rock-salt LaSb (space group Fm-3m)
functional: SCAN
volume: 35.0 Å³/atom
observed: volume = 33.93 Å³/atom (diffraction)

BaAgAl2Sn (space group I4mm)
functional: DFT-r2SCAN
elastic constant (C11): 87.6 GPa
elastic constant (C12): 34.1 GPa
elastic constant (C13): 39.9 GPa
elastic constant (C33): 76.8 GPa
elastic constant (C44): 38.6 GPa
elastic constant (C66): 33.4 GPa

triclinic MoS$_{2}$O$_{8}$ (space group P$\bar{1}$)
functional: r²SCAN+U+rVV10
energy above hull: 31 meV/atom
density: 3.37 g/cm³

orthorhombic NbS$_{8}$P$_{2}$ (space group Cmce), T/K = 300
functional: r²SCAN+rVV10
cubic forces at classical thermal displacements percent of harmonic: 15
four phonon percent of heat carrying phonons scattering: 16
tunnelling percent of conductivity: 12

PdPt4B (space group C2/c)
functional: DFT-r2SCAN
unscreened plasma energy of free electrons: 4.82 eV
least unscreened plasma energy over polarisations: 4.37 eV
plasmonic quality −ε1/ε2 at 633 nm: 0.69
sunlight absorbed by an opaque piece: 30 %
daylight through a 10 nm film: 27 %
width of hyperbolic range: 0.00 eV

cubic InNi$_{4}$Sc (space group F$\bar{4}$3m)
functional: DFT-r2SCAN
field gradient Vzz (Sc): 0.00 ×10²¹ V/m²
field gradient Vzz (Ni): -3.84 ×10²¹ V/m²
field gradient's asymmetry (Ni): 0.00
quadrupole coupling size (Ni): 15.0 MHz
highest NQR line (Ni): 7.52 MHz
field gradient Vzz (In): 0.00 ×10²¹ V/m²

AsFCl2 (space group Cm, No. 8), at p = 2 GPa
functional: HSE06+D3(BJ)
calculated band gap: 4.17 eV

tetragonal NbSnScO$_{6}$ (space group P4$_{2}$nm)
functional: DFT-r2SCAN
rms displacement along one axis at 0 K (Sc): 0.042 Å
rms displacement along one axis at 0 K (Sn): 0.030 Å
rms displacement along one axis at 0 K (Nb): 0.033 Å
rms displacement along one axis at 0 K (O): 0.054 Å